{"compound": "LaZn", "space_group": "Pmma", "method": "r2SCAN meta-GGA", "resistivity times mean free path along worst axis [×10⁻¹⁶ Ω m²]": 17.1}
{"compound": "Fe13Ge3", "space_group": "Pm-3m", "method": "r2SCAN meta-GGA", "density [g/cm³]": 8.14, "energy above competing phases [meV/atom]": 31, "cohesive energy [eV/atom]": 4.55, "states at Fermi level [per eV per atom]": 0.65}
{"compound": "MoTe2", "space_group": "P-6m2", "method": "r2SCAN+rVV10 shifted to the HSE06 gap", "calculated onset above band gap [eV]": 0.17, "onset of direct absorption at 10 per μm [eV]": 1.51, "direct absorption at 589 nm [per μm]": 31, "efficiency of an ideal solar cell 0.5 μm thick by direct absorption [%]": 28.3}
{"compound": "GaN–a-B0.9Nb0.1O1.6 interface", "method": "r2SCAN meta-GGA", "remark": "a learned potential made the glass", "insulator density [g/cm³]": 1.904, "insulator's optical permittivity": 2.176}
{"compound": "Mg6TlGaN", "space_group": "F-43m", "method": "HSE06 hybrid DFT", "density of states within about 0.4 eV of the Fermi level [states/eV per atom]": 0.349, "highest zone-centre vibration of the computed cell [cm⁻¹]": 457.4, "energy of mixing from Mg6Tl2N and Mg6Ga2N in the Fm-3m structure [meV/atom]": 5.488}
{"compound": "CrAgAu6", "space_group": "P4/mmm", "method": "r2SCAN meta-GGA", "sizes of spin moments (with spin-orbit coupling, Cr) [μB]": 3.84, "net spin moment (with spin-orbit coupling) [μB per formula unit]": 4.39}
{"compound": "Ag2Cr2O7", "space_group": "P-1", "method": "r2SCAN + spin-orbit coupling", "remark": "The undoped crystal's own electrons and holes change the coefficient by 10 μV/K or more up to 10¹⁸ per cm³ at 900 K, and the second set's often at heavier doping and lower temperature too. Those values hang on the gap, and on giving electrons and holes the same relaxation time. r2SCAN usually makes a gap too narrow. HSE06 gives these bands a gap of 2.42 eV", "undoped Seebeck coefficient (900 K) [μV/K]": 83}
{"compound": "ScSbSe3", "space_group": "R3m", "system": "antisite Sb on the Sc sublattice, in the growth that favours it most", "method": "r2SCAN+rVV10 with HSE06 band edges", "remark": "further charges may be stable; Its formation energy is below zero at every Fermi level, so either the crystal takes up this defect in bulk, or a competing phase that would limit it isn't listed", "formation energy with Fermi level in mid gap [eV]": -0.18}
{"compound": "YCu3P2", "space_group": "C2/m", "method": "r2SCAN meta-GGA", "field gradient Vzz (Y) [×10²¹ V/m²]": 6.85, "field gradient's asymmetry (Y)": 0.12}
{"compound": "AuAsSe", "space_group": "P1", "method": "r2SCAN meta-GGA", "states at the Fermi level per eV per atom of its element (Au 5d)": 0.096, "states at the Fermi level per eV per atom of its element (As 4s)": 0.016, "states at the Fermi level per eV per atom of its element (As 4p)": 0.28, "states at the Fermi level per eV per atom of its element (Se 4p)": 0.17}
{"compound": "(C2H6)(CH4)(AsClF2)·2HF", "space_group": "P1", "method": "r2SCAN+rVV10", "net moment [μB per atom]": 0.00}
{"compound": "ZrSe2", "space_group": "C2/m", "system": "on the lattice of ZrS2", "method": "r2SCAN meta-GGA", "calculated smallest direct gap [eV]": 0.547, "measured": "unstrained ZrSe2 (P-3m1): smallest direct gap = 1.61 eV"}
{"compound": "Ru4SiGe", "space_group": "Pmc2_1", "method": "HSEsol", "volume [Å³ per atom]": 12.9}
{"compound": "Mn7Co", "space_group": "Im-3m", "system": "neutral Co vacancy, Co-rich", "method": "r2SCAN meta-GGA", "unrelaxed formation energy [eV]": 1.49, "change of net moment [μB]": -0.3}
{"compound": "YMg2Sn", "space_group": "P4/mmm", "method": "r2SCAN meta-GGA", "elastic constant (C11) [GPa]": 108, "elastic constant (C12) [GPa]": 49.4, "elastic constant (C13) [GPa]": 23.8, "elastic constant (C33) [GPa]": 98.7, "elastic constant (C44) [GPa]": 48.4, "elastic constant (C66) [GPa]": 57.1}
{"compound": "RbDyO2", "space_group": "R-3m", "system": "H interstitial", "method": "r2SCAN with HSE06 band edges", "remark": "4f levels left out", "transition level above valence band (+1/-1) [eV]": 3.58, "transition level below conduction band (+1/-1) [eV]": 1.49}
{"compound": "ZnSiSb2", "space_group": "I-42d", "system": "Fe on Zn's site, in the growth that favours it most", "method": "r2SCAN+rVV10 with HSE06 band edges", "formation energy with Fermi level at valence band top (charge +1) [eV]": 2.23, "formation energy with Fermi level at valence band top (charge 0) [eV]": 2.08, "formation energy with Fermi level at valence band top (charge -1) [eV]": 2.54, "formation energy with Fermi level at valence band top (charge -2) [eV]": 4.05}
{"compound": "Nb6PtGa", "space_group": "Pm-3", "method": "r2SCAN meta-GGA", "remark": "metallic, and in good metals electrons carry most of the heat", "bulk over shear modulus": 2.40, "longitudinal sound speed [km/s]": 5.53, "transverse sound speed [km/s]": 2.87, "mean sound speed [km/s]": 3.21, "Debye temperature [K]": 370, "minimum lattice thermal conductivity [W/(m K)]": 0.94}
{"compound": "Zr5Al3C", "space_group": "P6_3/mcm", "method": "r2SCAN meta-GGA", "states at the Fermi level per eV per atom of its element (Zr 4d)": 0.91, "states at the Fermi level per eV per atom of its element (Al 3p)": 0.34, "states at the Fermi level per eV per atom of its element (C 2p)": 0.18}
{"compound": "TiSn2O6", "space_group": "P-31m", "system": "P-31m order with 33% unlike pairs", "method": "rigid-ion Morse (force field)", "volume [Å³ per atom]": 11.4}
{"compound": "Sb2S2Te", "space_group": "R3m", "system": "nanosheet, 3 layers", "method": "PBEsol+D3(BJ)-ATM", "cleavage energy [J/m²]": 0.74}
{"compound": "Sr2NdTaO6", "space_group": "P21/c", "system": "Ta vacancy", "method": "HSE06 hybrid DFT", "remark": "4f levels left out", "transition level above valence band (-3/-5) [eV]": 2.40, "transition level below conduction band (-3/-5) [eV]": 2.88}
{"compound": "wurtzite LaN", "method": "r2SCAN meta-GGA", "volume [Å³ per atom]": 21.9, "measured": "LaN (Fm-3m): volume = 18.30 Å³/atom (diffraction)"}
{"compound": "RbK3Na2Bi2", "space_group": "P3m1", "method": "r2SCAN+rVV10", "mean electron mass [electron masses]": 0.11}
{"compound": "SrRuZn", "space_group": "P-6m2", "method": "vdW-DF", "energy of formation [eV per atom]": 0.01}
{"compound": "BaNi3", "space_group": "R-3m", "method": "SevenNet-0 (machine-learned potential)", "volume [Å³ per atom]": 19.9}
{"compound": "In4AlNSb4", "space_group": "R3m", "method": "r2SCAN meta-GGA", "density [g/cm³]": 5.497, "mean distance to the nearest neighbour [Å]": 2.559, "lattice constant a [Å]": 4.388, "lattice constant c [Å]": 53.65, "mean distance from the N site to its first shell of neighbours [Å]": 1.849}
{"compound": "Al2TeSe", "space_group": "P-6m2", "method": "HSE06+D3", "lowest optical phonon at the zone centre (negative if imaginary) [cm⁻¹]": 13.84}
{"compound": "Ni14AlSn", "space_group": "P4/mmm", "method": "r2SCAN meta-GGA", "bulk modulus [GPa]": 202}
{"compound": "BaLa2ZnO5", "space_group": "I4/mcm", "method": "r2SCAN with independent particles and HSE06's gap, at long wavelengths", "long-wave birefringence by independent particles": 0.017, "long-wave refractive index by independent particles": 2.03}
{"compound": "MgCdS2", "space_group": "P-4m2", "system": "-3.6% biaxial strain in the (001) plane, other dimensions held", "method": "HSE06 hybrid DFT", "calculated band gap [eV]": 3.25}
{"compound": "Sr3In2Ga9", "space_group": "Immm", "method": "r2SCAN meta-GGA", "electrons per atom (filled shells, In 5s)": 1.2, "band centre from the Fermi level (filled shells, In 5s) [eV]": -5.19, "electrons per atom (filled shells, In 5p)": 2.0, "band centre from the Fermi level (filled shells, In 5p) [eV]": -3.36, "electrons per atom (filled shells, Ga 4s)": 1.2, "band centre from the Fermi level (filled shells, Ga 4s) [eV]": -6.16}